| compound | cell volume V [Å³], measured |
|---|---|
| Sr9Cr5O18 (Cmc21, 128 atoms per cell, diffraction) | 1754 |
| KHoF4 (P31, Z = 18, 293 K, diffraction) | 1779 |
| LiTaO3 (hexagonal, R3c, hexagonal axes, Z = 6, single crystal) | 316.3 |
| PbGeTeO6 (P312, 9 atoms per cell, powder, X-ray diffraction) | 122.2 |
| PbO2 (rutile, P42/mnm, 6 atoms per cell) | 82.66 |
| Th (α, fcc, Fm-3m, 4 atoms per cell) | 131.4 |
| H8SN2O4 (Pnma, Z = 4, diffraction) | 491.1 |
| I (Cmce, 8 atoms per cell, diffraction) | 341 |
| MgAl2O4 (Fd-3m, 56 atoms per cell, diffraction) | 552.7 |
| YbNi4P2 (P42/mnm, Z = 2, diffraction) | 178.4 |
| CeIn3 (AuCu3 type, Pm-3m, 4 atoms per cell) | 102.5 |
| YB4Ru4 (I41/acd, 72 atoms per cell, diffraction) | 832.1 |
| MnCoSn (alloy, P63/mmc, 6 atoms per cell, neutron diffraction) | 84.16 |
| Ta4Co4Si7 (Co4Zr4Ge7 type, I4/mmm, Z = 4) | 778.3 |
| BaO (cubic, Fm-3m, Z = 4) | 169.5 |
| K2LiInAs2 (Cmce, Z = 8, diffraction) | 1275 |